Mn2Ta2O9 (P1, #1)
functional: r2SCAN+U
calculated minimum direct energy gap: 2.54 eV

Sr2GaTaO6 (I4/m, #87)
functional: DFT-HSE06
calculated minimum direct energy gap: 5.69 eV

SrSnS3 (Pnma)
functional: DFT-HSE06
calculated minimum direct energy gap: 1.92 eV

GeSeS (I212121, #24)
functional: DFT-HSE06
calculated minimum direct energy gap: 3.05 eV
D_calc: 3.81 g/cm^3
observed: GeSeS (β): density = 3.6 g/cm³ (after shock compression)

KNa3S4 (P-6m2)
functional: DFT-r2SCAN
calculated minimum direct energy gap: 1.84 eV

TlHgF2 (P4/nmm, #129)
functional: DFT-HSE06
calculated minimum direct energy gap: 3.48 eV

MnTaO3F (C2/m)
functional: r2SCAN+U
calculated minimum direct energy gap: 2.65 eV

BiSeCl (Pnma)
functional: DFT-HSE06
calculated minimum direct energy gap: 2.03 eV

RbLaO2 (P63/mmc, #194)
functional: DFT-r2SCAN
calculated minimum direct energy gap: 4.08 eV

Ga(NH3)H3 (P21/m, #11)
functional: HSE06+D3
calculated minimum direct energy gap: 6.01 eV
D_calc: 1.81 g/cm^3
formation energy ΔE_cp relative to the most competing phases: 28 meV/atom

Tl2MnSnTe4 (I-42m, #121)
functional: DFT-PBE
calculated minimum direct energy gap: 0.56 eV

Sr2(SO4)F2 (C2/c, #15)
functional: DFT-r2SCAN
calculated minimum direct energy gap: 6.79 eV

K2Ti5O8N2 (C2/m, #12)
functional: DFT-HSE06
calculated minimum direct energy gap: 3.54 eV

CaPbF6 (R-3, #148)
functional: DFT-HSE06
calculated minimum direct energy gap: 5.86 eV

Bi2NbO4(AsO4) (I-4, #82)
functional: DFT-HSE06
calculated minimum direct energy gap: 4.58 eV

LuGeF7 (P63/m, #176)
functional: DFT-HSE06
calculated minimum direct energy gap: 8.27 eV

Hf2O3Cl2 (C2/m, #12)
functional: DFT-HSE06
calculated minimum direct energy gap: 6.53 eV
D_calc: 4.92 g/cm^3
formation energy ΔE_cp relative to the most competing phases: 74 meV/atom

CaBiO2Br (P21/m)
functional: HSEsol
calculated minimum direct energy gap: 4.88 eV
D_calc: 5.87 g/cm^3
formation energy ΔE_cp relative to the most competing phases: -88 meV/atom

half-Heusler LiZnAs (F-43m, #216)
functional: DFT-HSE06
calculated minimum direct energy gap: 1.60 eV
observed: band gap = 1.5 eV (direct)

LuO(OH) (P21/m, #11)
functional: r2SCANh
calculated minimum direct energy gap: 5.37 eV
D_calc: 8.37 g/cm^3
formation energy ΔE_cp relative to the most competing phases: -19 meV/atom

Ag2CaSiS4 (I-42m, #121)
functional: DFT-HSE06
calculated minimum direct energy gap: 2.07 eV

ZnCl2 (P-3m1, #164)
functional: DFT-HSE06
calculated minimum direct energy gap: 5.98 eV

Cs2Sr(TeO3)2 (R-3m, #166)
functional: DFT-HSE06
calculated minimum direct energy gap: 4.94 eV

NiAs-type MgTe (P63/mmc)
functional: HSEsol
calculated minimum direct energy gap: 2.83 eV
calculated E_g^SOC: 1.23 eV
D_calc: 4.93 g/cm^3
formation energy ΔE_cp relative to the most competing phases: 10 meV/atom
observed: MgTe (phase not stated): band gap = 3.5 eV (approximate); MgTe (wurtzite, P63mc): density = 3.86 g/cm³ (calculated (X-ray) density); MgTe (zincblende, F-43m): band gap = 3.4 eV (direct, low temperature)

BaCuSi2As3 (P21/m, #11)
functional: DFT-HSE06
calculated minimum direct energy gap: 1.44 eV

Na2BaTeCl2 (P-3m1, #164)
functional: vdW-DF-cx
calculated minimum direct energy gap: 2.71 eV

YBiCl6 (P-6, #174)
functional: DFT-r2SCAN
calculated minimum direct energy gap: 3.70 eV

KHF2 (Pnnm, #58)
functional: DFT-HSE06
calculated minimum direct energy gap: 9.08 eV

NdScO3 (Pnma, #62)
functional: DFT-HSE06
remark: 4f levels left out
calculated minimum direct energy gap: 6.15 eV
observed: NdScO3 (Pnma): optical gap = 5.52 eV (extrapolated as a direct edge, at an unstated temperature, by spectroscopic ellipsometry, on a film)

Pb(OH)2 (Cmc21, #36)
functional: DFT-HSE06
calculated minimum direct energy gap: 4.54 eV

ThPI (R-3m, #166)
functional: DFT-HSE06
calculated minimum direct energy gap: 1.79 eV

SrSiO3 (Cm)
functional: DFT-r2SCAN
calculated minimum direct energy gap: 5.28 eV